## orthorhombic Ba5Sb4 [Cmce], Sb-site vacancy (V_Sb), site 8f at 0 0.11 0.61
r2SCAN+rVV10 with HSE06 band edges results
remark: further charges may be stable
unpaired-electron count n_unp at a net charge of +1: 0.00
unpaired-electron count n_unp at a net charge of 0: 1

## galena (lead(II) sulfide)
PBE results
atomic volume: 27 Å3/atom
measured: volume 26.15 Å³/atom (diffraction)

## amorphous (SnO2)0.59(In2O3)0.205(MgO)0.205
r2SCAN with HSE06's shift results
remark: a learned potential made the glass
n (λ = 633 nm): 2.031

## zinc dichloride (ZnCl2), ultrathin sheet, +1.5% biaxial strain in its plane
PET-OMAD-S (machine-learned potential) results
remark: without LO-TO splitting
maximum zone-center phonon frequency (no LO-TO splitting): 259 cm^-1

## tetragonal Cs2YbCl4 [I4/mmm], +1.5% biaxial strain in the (001) plane
SevenNet-0+D3(BJ) (machine-learned potential) results
atomic volume: 36 Å3/atom

## cubic ZnMn2Se4 [Fd-3m]
PBEsol results
resistivity ρ at 300 K: 94 micro-ohm cm

## Sb4SeTe5 [Cm], neutral Te vacancy (site 2 of 5), 30-atom cell, from the pure elements
LDA results
remark: doubtful: it includes the strain energy of another functional's geometry
formation enthalpy: 1.7 eV

## monoclinic V3Si2O8 [Pc]
r2SCAN+U results
mean onsite force constant of the vanadium atoms: 291 N/m
mean onsite force constant of the silicon atoms: 654 N/m
mean onsite force constant of the oxygen atoms: 295 N/m

## trigonal Ta3NbGa2C2 [P3m1]
r²SCAN results
small-sphere absorption in water over the 400–700 nm range: 12 μm²/μm³
small-sphere absorption in water over the 700–1350 nm range: 5.7 μm²/μm³

## (11-20) trigonal CdZn2S2Te surface [P3m1], 10.2 Å film
HISS results
conduction band minimum below the vacuum level: 3.6 eV

## monoclinic PtInTe4 [C2/m]
r2SCAN+rVV10 results
second-order elastic constant C46: -3.6 GPa

## hexagonal Sc6CoSb2 [P-62m]
r²SCAN results
magnetisation μ0M: 0.20 T
spin polarization at the Fermi level: 39 %

## Ge0.75Cd0.25Se [Pnma], random solid solution
HSE06 results
remark: The cell didn't keep the structure that is given, since its atoms moved up to 2.6 Å from their sites and it was strained by 11%, so its values are those of a distorted form
calculated Eg^SOC: 1.40 eV

## tetragonal Cs2VCl4 [I4/mmm]
r2SCAN+U+rVV10 results
net spin moment: 0.0 μ_B/atom

## monoclinic Hf3PtSe6Te2 [P2/m]
r2SCAN+D3(BJ) results
frequency of the lowest Γ-point optical mode (negative values denote imaginary frequencies): -77.51 cm^-1

## monoclinic Cu2In2STe3 [C2]
PBEsol results
atomic volume: 27 Å3/atom

## K2Au2P2Se6 [C2/m]
r2SCAN+rVV10 results
electron effective mass for density of states calculations: 0.62 m_e
300 K effective density of conduction-band states NC: 1.2e+19 cm⁻³
splitting between the lowest and second-lowest conduction bands: 0.49 eV
mh*: 0.94 m_e
valence band DOS mass: 1.9 m_e
effective valence band density of states (300 K): 6.4e+19 cm⁻³

## tetragonal CaScAl6 [P4/mmm], -3% biaxial strain in the (001) plane
OFR2 results
electronic density of states near the Fermi level (within about 0.2 eV): 0.340 states/eV per atom

## CaMo5O8 [P21/c]
r2SCAN+U results
average Bader charge of Ca: 1.68 e
average Bader charge of Mo: 1.65 e
average Bader charge of O: -1.24 e

## monoclinic PbMgCo2F8 [P2/m]
HSE06 results
size of the largest magnetic moment inside any cobalt atomic sphere: 2.65 μB

## triclinic AgBr2Cl5 [P1]
r2SCAN+rVV10 results
electron effective mass m* (in-plane): 0.74 m_e
electron effective mass for density of states calculations: 3.4 m_e
300 K effective density of conduction-band states NC: 1.6e+20 cm⁻³
splitting between the lowest and second-lowest conduction bands: 0.28 eV
mh*: 2.1 m_e
hole mass mh along the layers: 2.4 m_e

## γ′-trinickel aluminide [Pm-3m], +2.4% biaxial strain in the (110) plane
EAM (force field) results
remark: without LO-TO splitting
maximum zone-center phonon frequency (no LO-TO splitting): 372 cm^-1

## monoclinic NiPdSi2 [P2_1/m], dilute-limit Sb incorporation
r²SCAN results
remark: it replaces Si
solution energy at the solubility limit: 0.98 eV
volume difference relative to the pure host: 11.0 Å³ per solute atom

## cubic ScIrCuSn [F-43m]
r²SCAN results
calculated electronic band gap: 0.0 eV